Q: What does r²SCAN+rVV10 give for CdAl2Sb2Te (P3m1)?
A: The net spin moment is 0.0 μB/atom.

Task: estimate the r²SCAN result for the (1 1 1) surface plane of antiperovskite Ti3TlC.
Answer: work function 4.5 eV

Task: estimate the r²SCAN with HSE06 band edges result for the point defect H_i in macedonite (PbTiO3).
Answer: ε(−1/+1) − Ev 2.71 eV and Ec − ε(−1/+1) 0.35 eV

Q: What does r²SCAN give for Rh2CuBi (Fm-3m)?
A: The 400–700 nm absorption cross section per volume of a sphere in water in the small-particle limit is 16 μm²/μm³ and the 700–1350 nm absorption cross section per volume of a sphere in water in the small-particle limit is 5.5 μm²/μm³.

Q: What does HSE give for Na4LiI5 (R-3m) ((11-20) biaxial strain, ε = +2%)?
A: The relative change in the (11-20) interplanar spacing is -1.522 %.

Task: estimate the r²SCAN result for Li2BeSiO4 (C2221) (remark: signs depend on the cell's orientation).
Answer: electronic part of the linear electro-optic coefficient r63 -0.06 pm/V, electronic part of the linear electro-optic coefficient r52 -0.06 pm/V and electronic part of the linear electro-optic coefficient r41 -0.06 pm/V

Task: estimate the HSE result for Ti2HfMoC4 (P2/m) (at the lattice parameters of Ti2WMoC4).
Answer: theoretical E_gap 0.0 eV

Task: estimate the HSE result for Ba4SiTeSe (I212121).
Answer: theoretical direct band gap 0.93 eV

Q: What does r²SCAN give for NbAs (I41md)?
A: The shear modulus is 97 GPa and the tensile modulus is 245 GPa.

Q: What does GGA-PBEsol give for B2PAs (P-4m2) (P = 8 GPa) (remark: doubtful)?
A: The ⟨ε∞⟩ is 9.635 and the direction-averaged n(0) is 3.104.

Q: What does r²SCAN+rVV10 shifted to the HSE06 gap give for KNa2AsBr6 (R3)?
A: The direct-transition absorption onset at α = 1 × 10⁴ cm⁻¹ is 4.09 eV, the theoretical blueshift of the absorption onset from the bandgap is 0.02 eV, the direct-transition absorption onset at α = 10 × 10⁴ cm⁻¹ is 4.09 eV, the linear absorption coefficient (direct transitions, 589 nm) is 0.00 per μm and the ideal solar cell efficiency for a 0.5 μm thick absorber with direct absorption only is 0.0 %.

Q: What does rev-vdW-DF2 give for IrRh6In (P4/mmm) (-1.5% uniaxial strain parallel to [001])?
A: The density of states N(E) averaged over approximately EF ± 0.2 eV is 0.904 states/eV per atom.

Task: estimate the r²SCAN result for AuZn8 (I4/mmm).
Answer: Zn–Zn nearest-neighbor distance 2.68 Å and first-neighbor distance r(Au–Zn) 2.76 Å

Task: estimate the r²SCAN result for the 99Ru Mössbauer spectrum of AgCuRuO4 (Imma).
Answer: isomeric shift of ruthenium referred to Ru metal -0.08 mm/s, Ru quadrupole interaction eQV_zz -0.44 mm/s, Vzz(Ru) -5.69 ×10²¹ V/m² and ruthenium electric field gradient (EFG) asymmetry parameter 0.86

Task: estimate the r²SCAN result for La2Pt3AlSi4 (P-4m2).
Answer: 400–700 nm absorption cross section per volume of a sphere in water in the small-particle limit 15 μm²/μm³ and 700–1350 nm absorption cross section per volume of a sphere in water in the small-particle limit 7.5 μm²/μm³

Q: What does r²SCAN+rVV10 give for Na2CuHgBr6 (P1)?
A: The ΔE_hull is 53 meV/atom, the E_coh per atom is 2.56 eV/atom, the crystallographic density Dx is 4.69 g/cc and the ΔHf (incl. SOC) is -0.953 eV/atom.

Task: estimate the r²SCAN result for Mg4In10Ga (I4/m).
Answer: PDOS(EF) of indium 5s orbitals per eV per atom of In 0.096, PDOS(EF) of indium 5p orbitals per eV per atom of In 0.41, PDOS(EF) of gallium 4s orbitals per eV per atom of Ga 0.096 and PDOS(EF) of gallium 4p orbitals per eV per atom of Ga 0.24

Task: estimate the r²SCAN result for LiCrS2 (P-3m1).
Answer: atomic volume 16 Å³ per atom
Measurements on LiCrS2 (P-3m1) find a volume of 15.57 Å³/atom (diffraction).

Q: What does r²SCAN+SOC give for L10 CoPt (P4/mmm)?
A: The density of states N(E) averaged over approximately EF ± 0.2 eV is 0.794 states/eV per atom, the highest spin magnetic moment among all atomic sites is 2.156 μ_B and the largest single-atom μ_orb (magnitude) is 0.100 μ_B.
Experiment gives it an ordered moment of 1.7 μB (for Co, on a powder).

Q: What does r²SCAN+rVV10 with HSE06 band edges give for rock-salt MgO(100) with a cubic ScNiSb(110) overlayer?
A: The barrier height for holes going from ScNiSb to MgO is 4.08 eV and the barrier height for electrons going from MgO to ScNiSb is -2.26 eV.

Q: What does r²SCAN give for ScCo3Ge2 (P6/mmm)?
A: The g(EF) is 0.45 per eV per atom.

Q: What does PET-OMat-S (machine-learned potential) give for NbAg2Au2 (Cm)?
A: The K0 is 129 GPa.

Q: What does r²SCAN+rVV10 give for amorphous Si69Al31 oxynitride with 40% N (remark: a learned potential made the glass)?
A: The site-averaged Al Born charge is 2.82 e, the site-averaged N Born charge is -2.20 e, the site-averaged O Born charge is -1.87 e and the site-averaged Si Born charge is 3.20 e.

Q: What does r²SCAN and r²SCAN+rVV10 give for Th(SO4)(TeO3) (P21/c)?
A: The highest polar LO phonon frequency is 1263 cm^-1.

Task: estimate the r²SCAN+U result for PbCu2(TeO3)2Cl2 (P21).
Answer: ΔE_hull 0.0 meV/atom, crystallographic density Dx 5.72 g/cc and ΔHf (incl. SOC) -1.090 eV/atom

Q: What does GGA-PBEsol give for BaSc2La (P4/mmm)?
A: The minimum optical phonon frequency ω_min at the Γ point (imaginary modes negative) is 48.96 cm^-1.

Q: What does r²SCAN give for Tl2Ge2O7 (P21/c)?
A: The crystallographic density Dx is 7.31 g/cc, the ΔE vs. competing phases is 30 meV/atom and the E_coh per atom is 4.21 eV/atom.

Task: estimate the r²SCAN result for Ag7Au4Sb (C2/m).
Answer: reflectivity at 450 nm 63 %, reflectivity at 550 nm 76 %, reflectivity at 633 nm 78 % and reflectivity at 650 nm 79 %

Task: estimate the r²SCAN result for MgPd6Ga5 (Cmmm).
Answer: reflectivity at 450 nm 35 %, reflectivity at 550 nm 47 %, reflectivity at 633 nm 69 % and reflectivity at 650 nm 73 %

Q: What does r²SCAN give for Ba2CuWO6 (I4/mmm)?
A: The upper limit of the phonon spectrum is 819 cm^-1, the phonon band centre is 302 cm^-1, the Debye characteristic temperature from the first moment of the phonon spectrum is 579 K, the largest phonon band gap is 60 cm^-1, the zero-point energy (ZPE) is 56.1 meV/atom and the constant-volume specific heat (Cv, 298 K) is 0.328 J/g·K.

Q: What does r²SCAN+rVV10 give for In2Ge2Te (I41/amd)?
A: The shear modulus is 19 GPa and the tensile modulus is 50 GPa.

Q: What does AM05 give for KCuSe (Cmcm)?
A: The formation energy from the elements is -0.6 eV/atom.